Simulation summary

According to r²SCAN with HSE06's shift, glassy Ge–Se (33 at.% Ge and 67 at.% Se) (remark: a learned potential made the glass; this method failed a lab check: Tauc gap, between like materials) has a calculated optical band gap (Tauc) of 1.390 eV.

At the r2SCAN meta-GGA level, orthorhombic PdZnP₂ (space group Pca2₁, orthorhombic) shows a shear modulus μ of 29 GPa and a Young's modulus of elasticity of 77 GPa.

At the r²SCAN+rVV10 level, InN(101̄0) (P6₃mc) on TmOI(001) (P4/nmm) shows a work of separation per unit area of 0.32 J m-2, a shortest nearest-neighbour distance across the interface of 3.34 Å and an interface dipole potential of 0.59 eV.

At the r²SCAN+U level, the point defect v_Mn× in monoclinic BaMn₂O(PO₄)₂ (space group C2, monoclinic) (μ_Mn at the Mn-rich limit) shows a ΔM_tot of -5 Bohr magnetons.

At the r2SCAN meta-GGA level, AgMgVO4 (space group I-4) shows an atomic volume of 15 Å3/atom.

According to PBE0, HfSiO4 (space group I41/amd) has a calculated minimum direct band gap of 8.550 eV.

According to r²SCAN + spin-orbit coupling, tetragonal Ti₃Pt₄Sb₄ (space group I4̄2m, tetragonal) (remark: The undoped crystal's own electrons and holes change the coefficient by 10 μV/K or more up to 10¹⁹ per cm³ at 900 K, and the second set's often at heavier doping and lower temperature too. Those values hang on the gap, and on giving electrons and holes the same relaxation time. HSE06 gives these bands a gap of 1.37 eV) has an intrinsic electrical conductivity divided by the relaxation time at 600 K of 0.0017 ×10¹⁸ per Ω m s and an intrinsic electrical conductivity divided by the relaxation time at 900 K of 0.053 ×10¹⁸ per Ω m s.

At the r²SCAN+U and HSE06 level, Dy2NiMnO6 (space group P21/c) shows a clamped-ion dielectric permittivity ε(∞) of 5.33, an ionic dielectric constant ε_ion of 11.0, a refractive index of 2.31, an optical anisotropy Δn of 0.055, a sub-bandgap reflectance of 0.156 and an electronic polarizability of 15.2 Å³ per formula unit.

According to r²SCAN+rVV10, KInSe (space group Cmcm) has a calculated band gap E_g of 0.2 eV.

At the r2SCAN meta-GGA level, monoclinic Mg₂TiTa₂N₆ (space group C2/m, monoclinic) shows an elastic tensor component C46 of -14.0 GPa.

At the r2SCAN meta-GGA level, monoclinic Ni₂IrZn₈ (space group C2/m, monoclinic) shows a CIE L* of 77, a colour parameter a* of 3, a CIE 1976 b* coordinate of 2 and a CIELAB chroma C* of 3.

At the r2SCAN meta-GGA level, cubic V₆AuSn (space group Pm3̄, cubic) shows a bare intraband plasma frequency ħω_p of 1.73 eV, a lowest plasmon frequency of 17.21 eV, a solar-weighted absorptance of an optically thick sample of 41 %, a VLT (10 nm film) of 16 % and an absorptive part ε_2 of the interband dielectric function averaged from 800 to 2500 nm of 44.

At the r2SCAN meta-GGA level, a (110)-oriented tetragonal MgZn₃Se₄ surface (space group I4̄2m, tetragonal) shows a surface energy per unit area of 0.5 J m-2.

At the r2SCAN meta-GGA level, Sr2AgIn2 (space group C2/m) shows an intraband plasma frequency of 2.63 eV, an rms Fermi velocity ⟨v_F²⟩^(1/2) of 3.86 ×10⁵ m/s, a product of resistivity and mean free path of 29.7 ×10⁻¹⁶ Ω m², a lowest Drude plasma frequency of 1.84 eV, a maximum Drude plasma frequency of 3.45 eV and a ρ × λ (best axis) of 18.4 ×10⁻¹⁶ Ω m².

At the rev-vdW-DF2 level, monoclinic SbP₅ (space group Cm, monoclinic) shows an atomic volume of 20 Å3/atom.

At the r2SCAN meta-GGA level, orthorhombic Au₂ZnAl₆ (space group Immm, orthorhombic) shows an atomic volume of 18 Å3/atom.

According to r²SCAN+rVV10, monoclinic Li₃BiMg₂O₆ (space group C2/m, monoclinic) has a density of 5.27 g cm⁻³, an energy above the convex hull of competing phases of -3 meV atom⁻¹ and a cohesion energy of 4.50 eV/atom.

At the r²SCAN+rVV10 and r²SCAN level, orthorhombic La₃InSe₆ (space group Cmc2₁, orthorhombic) shows a band center of the strongest IR absorption of 157 cm⁻¹, an IR intensity of the most intense mode of 303 km/mol, a combined IR intensity of all vibrational modes of 2620 km/mol and a largest ω_LO among the polar modes of 238 cm⁻¹.

According to r2SCAN meta-GGA, HfRh2Al5 (space group I4/mmm) has an absorptive part of the interband relative permittivity at 3 eV of 15 and an absorptive part of the interband relative permittivity at 5 eV of 11.

According to r2SCAN meta-GGA, Ti2RhPt (space group P4/mmm) has a bulk elastic modulus of 208 GPa.

At the revPBE+D3 level, rock-salt PbTe (space group Fm-3m) shows a bulk elastic modulus of 44 GPa. When it is measured, the bulk modulus is 45.6 GPa (rock salt, 0 K, ultrasonic wave velocity in single crystal).

At the r2SCAN meta-GGA level, half-Heusler ZrPdSn shows a max. phonon frequency of 215 cm⁻¹, an ω_LO,max at Γ of 215 cm⁻¹, a phonon band center of 153 cm⁻¹, a Debye temperature from the mean phonon frequency of 293 K, a largest gap in the vibrational density of states (VDOS) of 0 cm⁻¹ and a ZPVE of 28.4 meV atom⁻¹.

According to HSE06 hybrid DFT, indium vanadate-III has a calculated E_g^dir of 4.70 eV.

According to r2SCAN meta-GGA, Zr3In (space group P63/mmc) has a min. optical phonon freq. at Γ (imag. as negative) of 91.75 cm⁻¹.

At the DFT (PBEsol) level, monoclinic K₂SnMg₂Te₄ (space group C2/m, monoclinic) (in the Tl₂SnMg₂Te₄ lattice) (remark: without LO-TO splitting) shows an ω_max(Γ) of 300 cm⁻¹.

At the r2SCAN meta-GGA level, orthorhombic LaCu₂Zn₁₀ (space group Fmmm, orthorhombic) shows a density of states at the Fermi level of 0.28 per eV per atom.

At the r2SCAN meta-GGA level, orthorhombic Sr₃Ir₂In₃ (space group Cmcm, orthorhombic) shows a real relative permittivity (n² − k²) at 633 nm of -0.79 and an absorptive part ε_2 of the complex permittivity for 633 nm light of 14.

At the HSE06 hybrid DFT level, interstitial K in KTlO2 (space group R-3m) shows a (0/+1) defect level above the top of the valence band of 2.05 eV and a (0/+1) defect level below the bottom of the conduction band of 0.03 eV.

At the r2SCAN meta-GGA level, orthorhombic VAs (vanadium arsenide) (space group Cmcm, orthorhombic) shows a Néel temperature of 263 K, a mean-field ordering temperature of 362 K, a Weiss temperature θ_W of -113 K, a magnon bandwidth of 276 meV and a spin-wave velocity along the fastest direction of 57 km s⁻¹.

At the r2SCAN meta-GGA level, W2Al (space group I4/mmm) shows a density of 14.05 g cm⁻³, a cohesion energy of 6.49 eV/atom and a density of states at the Fermi level of 0.741 per eV per atom.

At the r²SCAN+rVV10 level, triclinic (NH₄)₂Nd₂(CO₃)(C₂O₄)₃·2H₂O (space group P1̄, triclinic) shows an electron density-of-states effective mass of 8.5 m_0, an effective density of states in the conduction band at room temperature of 6.3e+20 cm^-3, a ΔE to next CB of 0.08 eV, a m_h* of 4.2 m_0, a m_h* (DOS) of 6.0 m_0 and a VB effective density of states at room temperature of 3.7e+20 cm^-3.

According to r2SCAN meta-GGA, CaCoN3 (space group C2/m) (remark: With all its spins parallel, the crystal lies 86 meV per spin above this order in r2SCAN, which is far less than in the model. So its spins don't follow the model, and none of these values can be relied on) has a mean-field ordering temperature of 978 K, a Weiss temperature θ_W of -1080 K, a magnon bandwidth of 289 meV, a spin-wave velocity along the fastest direction of 110 km s⁻¹ and a lowest magnon velocity of 6.0 km s⁻¹.